DFT results

Calculations on alpha-quartz GeO2 (P3121) with r2SCAN yield an elastic constant C11 of 62.3 GPa, an elastic constant C12 of 23.8 GPa, an elastic constant C13 of 25.4 GPa, an elastic constant C33 of 111 GPa, an elastic constant C44 of 34.2 GPa and an elastic constant C14 of 0.0 GPa. Experimentally, GeO2 (P3121) has a C11 of 68.1 GPa (single crystal, Brillouin scattering), a C12 of 25.1 GPa (single crystal, Brillouin scattering), a C13 of 32 GPa (single crystal, Brillouin scattering), a C33 of 118 GPa (single crystal, Brillouin scattering) and a C44 of 38.6 GPa (single crystal, Brillouin scattering).
With r2SCAN, we obtain for FeMnY2Ge2C (#8) an elastic constant C46 of 5.6 GPa.
With r2SCAN, we obtain for MgAl2(PO4)2(OH)2·8H2O (#2) an elastic constant C44 of 24.6 GPa, an elastic constant C55 of 35.8 GPa, an elastic constant C66 of 39.6 GPa, an elastic constant C14 of 2.2 GPa, an elastic constant C15 of -2.2 GPa and an elastic constant C16 of 4.4 GPa.
Calculations on ZnCuIr (#12) with r2SCAN yield an elastic constant C44 of 87.4 GPa, an elastic constant C55 of 53.8 GPa, an elastic constant C66 of 88.9 GPa, an elastic constant C15 of 25.6 GPa, an elastic constant C25 of -3.6 GPa and an elastic constant C35 of -43.4 GPa.
Calculations on PdMnO6 (#1) with r2SCAN+rVV10 yield an elastic constant C24 of -10.6 GPa, an elastic constant C25 of -11.6 GPa, an elastic constant C26 of -19.0 GPa, an elastic constant C34 of 0.1 GPa, an elastic constant C35 of -33.3 GPa and an elastic constant C36 of -4.7 GPa.
With r2SCAN, we obtain for AlZn3Ba3 (#63) an elastic constant C44 of 6.6 GPa, an elastic constant C55 of 21.4 GPa and an elastic constant C66 of 10.3 GPa.
Calculations on barium hexafluoropalladate(IV) (BaPdF6) (#148) with r2SCAN (remark: elastically unstable) yield an elastic constant C11 of 36.8 GPa, an elastic constant C12 of 19.9 GPa, an elastic constant C13 of 13.9 GPa, an elastic constant C33 of 41.6 GPa, an elastic constant C44 of 12.7 GPa and an elastic constant C14 of -1.4 GPa.
Calculations on OsLu2B6 (#55) with r2SCAN yield an elastic constant C44 of 202 GPa, an elastic constant C55 of 207 GPa and an elastic constant C66 of 234 GPa.
Calculations on Cu2B2SeS3 (C2) with r2SCAN yield an elastic constant C11 of 202 GPa, an elastic constant C12 of 86.7 GPa, an elastic constant C13 of 61.7 GPa, an elastic constant C22 of 174 GPa, an elastic constant C23 of 83.4 GPa and an elastic constant C33 of 204 GPa.
With r2SCAN, we obtain for Ag6ScY (#12) an elastic constant C44 of 35.7 GPa, an elastic constant C55 of 27.2 GPa, an elastic constant C66 of 43.9 GPa, an elastic constant C15 of -17.0 GPa, an elastic constant C25 of 4.6 GPa and an elastic constant C35 of 14.7 GPa.
With r2SCAN+rVV10, we obtain for Y2Te5O13 (#2) an elastic constant C44 of 23.5 GPa, an elastic constant C55 of 36.1 GPa, an elastic constant C66 of 26.5 GPa, an elastic constant C14 of 6.5 GPa, an elastic constant C15 of -0.9 GPa and an elastic constant C16 of 1.8 GPa.
Calculations on TaTiGeC (#186) with r2SCAN yield an elastic constant C11 of 262 GPa, an elastic constant C12 of 148 GPa, an elastic constant C13 of 154 GPa, an elastic constant C33 of 300 GPa and an elastic constant C44 of 143 GPa.